We ran r2SCAN meta-GGA on U2Co3Al [P63/mmc] and found that its V/N is 14.6 Å3/atom.
We ran r2SCAN meta-GGA on BaBi6O4(PO4)4 [P-1] (at 300 K) and found that its median mean free path of heat carriers is 4.6 nm, its median speed of heat-carrying phonons is 1.7 km/s and its median phonon lifetime (heat-carrying modes) is 3.1 ps.
We ran r2SCAN meta-GGA on B1 LiBr and found that its averaged Li self-IFC is 19 N/m and its averaged Br self-IFC is 42 N/m.
We ran r2SCAN meta-GGA on TaCrGaC [P63mc] and found that its Ta 5d partial density of states at the Fermi level per eV per Ta atom is 0.60, its Cr 3d partial density of states at the Fermi level per eV per Cr atom is 0.49, its Ga 4s partial density of states at the Fermi level per eV per Ga atom is 0.014, its Ga 4p partial density of states at the Fermi level per eV per Ga atom is 0.13 and its C 2p partial density of states at the Fermi level per eV per C atom is 0.066.
When ScHf2TaCo8 [R3m] is calculated with r2SCAN meta-GGA, the main component V_zz of the EFG tensor at Sc is 0.63 ×10²¹ V/m², the EFG asymmetry parameter η at the Sc site is 0.00, the magnitude of the Sc quadrupole coupling constant is 3.35 MHz, the highest Sc NQR frequency is 0.717 MHz, the main component V_zz of the EFG tensor at Ta is -5.36 ×10²¹ V/m² and the EFG asymmetry parameter η at the Ta site is 0.00.
We ran revTPSS on Co2NiAl [P4/mmm] (at 3 GPa) and found that its net magnetic moment μ is 0.73 μ_B/atom.
When AmCmV2O8 [I-4m2] is calculated with r2SCAN meta-GGA, the Am 6d orbital occupancy per atom is 1.1, the barycentre of the filled part of the Am 6d band referenced to the valence band edge E_v is -4.58 eV, the Am 5f orbital occupancy per atom is 6.1, the barycentre of the filled part of the Am 5f band referenced to the valence band edge E_v is -0.54 eV, the Cm 6d orbital occupancy per atom is 1.1 and the occupied Cm 6d band center relative to the VBM is -4.52 eV.
We ran r2SCAN meta-GGA on Ba24In16P31Cl [P1] and found that its V/N is 30.6 Å3/atom.
We ran r2SCAN+U on Cs2VW3O12 [R-3m] and found that its energy above the convex hull is 9 meV atom⁻¹ and its density is 6.57 g cm⁻³.
When Ra2GaHP4O14 [P-1] is calculated with r2SCAN meta-GGA, the main component V_zz of the EFG tensor at H is 0.53 ×10²¹ V/m², the EFG asymmetry parameter η at the H site is 0.51, the magnitude of the H quadrupole coupling constant is 0.037 MHz and the highest H NQR frequency is 0.032 MHz.
We ran r2SCAN+U on Ni2GeO4 [Pnma] and found that its density is 5.65 g cm⁻³ and its energy above the lowest-energy combination of other phases is 48 meV atom⁻¹.
We ran HSE06 hybrid DFT on BaZnOS [Cmcm] and found that its net magnetic moment μ is 0.00 μ_B/atom.
When SrCu2Si [P63/mmc] is calculated with OFR2, the V/N is 19.2 Å3/atom.
We ran r2SCAN+rVV10 on Rb6MnTe4 [P63mc] and found that its average partial charge on rubidium by Bader partitioning is 0.76 e, its average partial charge on manganese by Bader partitioning is 0.92 e and its average partial charge on tellurium by Bader partitioning is -1.38 e.
When Ta3Rh [Pm-3n] is calculated with r2SCAN meta-GGA, the N(E_F) with SOC is 0.38 per eV per atom and the E_coh with spin-orbit coupling is 7.31 eV per atom.
When MgF2 [I41/amd] is calculated with r2SCAN meta-GGA, the electron Fröhlich coupling constant is 3.27, the polaron binding energy for electrons is 237 meV, the polaron mass for electrons is 1.1 mₑ, the hole Fröhlich coupling constant is 12.2 and the average ħω_LO is 69 meV.
When IrRu [I41/amd] is calculated with r2SCAN meta-GGA, the V/N is 13.8 Å3/atom.
When layered perovskite Sr2RuO4 [I4/mmm] is calculated with r2SCAN meta-GGA, the intraband plasma frequency is 2.50 eV, the v_F,rms is 3.94 ×10⁵ m/s, the ρλ is 33.0 ×10⁻¹⁶ Ω m², the lowest free-carrier plasma energy is 0.53 eV, the max. plasma freq. is 3.04 eV and the ρλ product along the best axis is 22.5 ×10⁻¹⁶ Ω m². In the lab, it shows a plasma energy of 3.4 eV (in the basal plane, the total of two Drude terms, at 290 K, by reflectivity and ellipsometry, on a single crystal).
When ZnBe2Te3 [Cc] is calculated with r2SCAN+rVV10, the density is 5.34 g cm⁻³, the energy above the lowest-energy combination of other phases is 9 meV atom⁻¹ and the cohesion energy is 3.30 eV per atom.
When Hf in W at 900 K is calculated with r2SCAN meta-GGA, the free energy change per solute atom on segregation from the bulk to grain boundaries is -0.637 eV, the E_seg at the most stable site is -0.766 eV and the ΔV per solute atom is 3.582 Å3.
We ran DFT (PBEsol) on NaBaHgBi [F-43m] and found that its V/N is 32.0 Å3/atom.
When electrons as charge carriers in Sr2Te3O8 [C2/c] is calculated with HSE06 + spin-orbit coupling, the maximum PF/τ at room temperature is 12 ×10¹⁰ W/(m K² s).
When the (101) surface of ZrMnGe [Pnma] (top layer ZrGe, then Zr) is calculated with r2SCAN meta-GGA, the azimuthally averaged tensile surface stress is 1.1 N/m.
When V6O7F5 [P1] is calculated with r2SCAN+U, the energy above the convex hull is 29 meV atom⁻¹ and the density is 4.40 g cm⁻³.
When BP [P63/mmc] is calculated with r2SCAN with independent particles and HSE06's gap, where absorption reaches 1 per μm (remark: by direct transitions alone, 0.13 eV above the indirect gap), the photon energy at which the absorption coefficient reaches 1 μm⁻¹ is 1.29 eV.
We ran r2SCAN with HSE06 band edges on W on the Si site (W(Si)) in 3C-SiC and found that its zero-phonon line energy E_ZPL for capture of a hole by the defect with charge +1 is 1.29 eV, its reorganization energy for hole capture by the q = +1 defect is 0.27 eV, its average vibrational quantum for hole capture by a center of charge +1 is 93 meV and its emission peak energy for radiative hole capture in charge state +1 is 1.02 eV.
We ran r2SCAN meta-GGA on SrAu6Ge2 [C2/m] and found that its intraband plasma frequency is 4.69 eV, its v_F,rms is 7.82 ×10⁵ m/s, its ρλ is 18.4 ×10⁻¹⁶ Ω m², its lowest free-carrier plasma energy is 4.17 eV, its max. plasma freq. is 5.20 eV and its ρλ product along the best axis is 15.7 ×10⁻¹⁶ Ω m².
When AgGa2Al3 [C2/m] is calculated with r2SCAN meta-GGA, the Al 3p orbital occupancy per atom is 2.0 and the mean energy of the filled aluminum 3p states measured from the Fermi level is -4.68 eV.
We ran r2SCAN meta-GGA on Sc4In3Sn [Pmma] and found that its net magnetic moment μ is 0.32 μ_B/atom.
When a NdS(100)/TaC(100) stack is calculated with r2SCAN+rVV10, the work of separation W_sep is 1.07 J/m2, the smallest cross-interface atomic separation is 2.68 angstrom and the V_CPD is -1.32 eV.
We ran HSE06 + spin-orbit coupling on AgCoS2 [R-3m] and found that its Seebeck coefficient α at 600 K without doping is -406 μV K⁻¹ and its Seebeck coefficient α at 900 K without doping is -302 μV K⁻¹.
We ran r2SCAN meta-GGA on CdHgSnGeAs4 [I-4] and found that its ΔH_f is -0.06 eV per atom.